Task: estimate the r2SCAN result for rhombohedral BaIr12B6 (space group R-3m, no. 166).
Answer: unscreened plasma energy of free electrons 2.87 eV, least unscreened plasma energy over polarisations 2.70 eV, sunlight absorbed by an opaque piece 42 %, daylight through a 10 nm film 18 %, width of hyperbolic range 0.00 eV and mean interband ε2 from 800 to 2500 nm 39

Task: estimate the r2SCAN result for Ba3Nb32VO56 (space group P1).
Answer: formation energy -2.72 eV per atom

Q: What does r2SCAN give for monoclinic HfVS2Se2 (space group C2/m, no. 12)?
A: The magnetic moment is 0.18 μB per atom.

Q: What does SevenNet-l3i5 (machine-learned potential) give for rhombohedral Mo2Ru4CuAl (space group R-3m, no. 166)?
A: The volume is 14.2 Å³ per atom.

Q: What does r2SCAN+rVV10 give for P-6m2 WN(10-10) on C2/m SrBi2O4(100) (remark: this method failed a lab check: work of separation)?
A: The work of separation is 0.51 J/m².

Q: What does a dielectric-dependent hybrid + spin-orbit coupling give for β-Ga2O3/β-AlGaO3 on β-AlGaO3(010) (remark: this method failed a lab check: barrier for holes)?
A: The hole barrier from the first layer into the second is 0.018 eV.

Task: estimate the r2SCAN result for hexagonal TaFeB (space group P-62m, no. 189).
Answer: thermal expansion at 300 K (a) 5.9 ppm/K, thermal expansion at 300 K (b) 5.9 ppm/K and thermal expansion at 300 K (c) 5.9 ppm/K

Task: estimate the r2SCAN shifted to the HSE06 gap result for orthorhombic AgCrTiSe4 (space group Ima2, no. 46).
Answer: refractive index at long wavelengths 3.96, electronic permittivity 15.7, refractive index at 589 nm 3.38, birefringence at long wavelengths 0.253, birefringence at 589 nm 0.451 and onset of direct absorption at 1 per μm 0.58 eV

Task: estimate the r2SCAN with the coupling to phonons result for monoclinic Ca5Rh2 (space group C2/c, no. 15).
Answer: Sommerfeld coefficient γ in r2SCAN, with any correction for spin-orbit coupling 9.54 mJ/(mol K²)

Task: estimate the PBE0 result for magnesium at the indium position next to an indium monovacancy in bixbyite In2O3 (remark: the host may rearrange around Mg_In–v_In(+1); the host may rearrange around v_In(+1)).
Answer: binding energy (positive if they attract) (Mg_In(0) + v_In(+1) → Mg_In–v_In(+1)) 1.13 eV

Task: estimate the r2SCAN+U+rVV10 shifted to the HSE06 gap result for monoclinic KCdVCl6 (space group Cc, no. 9).
Answer: onset of direct absorption at 1 per μm 3.17 eV, calculated onset above band gap 0.12 eV, onset of direct absorption at 10 per μm 5.46 eV, direct absorption at 589 nm 0.00 per μm and efficiency of an ideal solar cell 0.5 μm thick by direct absorption 0.9 %

Measurements on SnO2 (rutile, P42/mnm) find a surface ionisation energy of 8.5 eV.
Q: What does HSE06 give for a (101)-oriented surface of rutile SnO2 (top layer O, then Sn, from the bulk band edges)?
A: The surface ionization energy is 8.62 eV.